* Cs₃LaEr₂Se₆ (C2/m): r2SCAN+rVV10 shifted to the HSE06 gap refractive index at 589 nm normal to the ab plane 2.34, n (E ∥ b, λ = 589 nm) 2.44, n (E ∥ a, λ = 589 nm) 2.44
* Ti₃Pd₇ (C2/m): r2SCAN ρ × λ (worst axis) 43.1 ×10⁻¹⁶ Ω m²
* AgPdSnS4 (Imma): r2SCAN formation energy -0.37 eV per atom
* CaGe₂O₅ (Pbam), germanium interstitial: DD-RSH-CAM (remark: further charges may be stable) trap level E_t − E_v (2+/4+) 3.99 eV, trap depth E_c − E_t (2+/4+) 2.45 eV, trap level E_t − E_v (0/2+) 4.42 eV, trap depth E_c − E_t (0/2+) 2.01 eV
* Cu₂NiS₂ (P4̄2₁m): r2SCAN maximum local magnetic moment 0.47 μ_B, magnetisation μ_0M 0.00 T, absolute value of the spin polarization at E_F 0.00 %, energy change from FM to the most stable non-FM ordering -8 meV per magnetic atom
* PtF₄ (Fdd2): r2SCAN (remark: signs depend on the cell's orientation) SHG coefficient d31 -14.8 pm/V, SHG coefficient d32 -12.0 pm/V, SHG coefficient d33 0.83 pm/V
* CsTlNiI4 (P21/m): r2SCAN+U+rVV10 first-neighbor distance r(Ni–I) 2.57 angstrom, first-neighbor distance r(Tl–I) 3.54 angstrom, first-neighbor distance r(Cs–I) 3.78 angstrom
* Ba3SiO5 (I4/mcm), interstitial O: DD-RSH-CAM (remark: further charges may be stable) trap level E_t − E_v (2-/0) 3.86 eV, trap depth E_c − E_t (2-/0) 2.67 eV
* Hf3O4H4 (P2/c): r2SCAN cell volume per atom 8.8 Å^3/atom
* trigonal MgI₂ (0001) on monoclinic Te₂O₅ (001): r2SCAN+rVV10 ideal work of separation (W_sep) 0.184 J/m^2, shortest interatomic distance across the interface 3.29 angstrom, interface dipole (ID) -0.202 eV
* L10 NiPd (P4/mmm), double counting: fixed, bands: pbesol, kelvin: 600: PBEsol+DMFT at 600 K with a fixed double counting DMFT magnetic-ion character of the band-edge states (lesser of the two edge values, 0 if there is no gap or a broad band defines it) 0.00 %
* Cu₂Te₂O₅Br₂ (P4̄): r2SCAN cell volume per atom 18.1 Å^3/atom; vs experimental value: volume = 17.80 Å³/atom (diffraction)
* CaCuF₄ (Pnc2): r2SCAN+U mean atoms-in-molecules (AIM) basin volume for Ca 11.4 Å3, mean atoms-in-molecules (AIM) basin volume for Cu 9.4 Å3, mean atoms-in-molecules (AIM) basin volume for F 13.5 Å3
* CaNi₄O₈ (R3̄m): HSE06 computed minimum direct energy gap 1.76 eV
* PdNi₂AgSn₂ (Cmmm), +0.8% biaxial strain in the (100) plane: r2SCAN softest optical mode frequency at q = 0 (negative if unstable) 32.62 cm⁻¹
* LaY₂Mg₃ (P4/mmm): r2SCAN imaginary dielectric function ε_2 (interband only) at 0.5 eV 42, imaginary dielectric function ε_2 (interband only) at 0.75 eV 29, imaginary dielectric function ε_2 (interband only) at 1 eV 28, imaginary dielectric function ε_2 (interband only) at 1.25 eV 29, imaginary dielectric function ε_2 (interband only) at 1.5 eV 23, imaginary dielectric function ε_2 (interband only) at 2 eV 17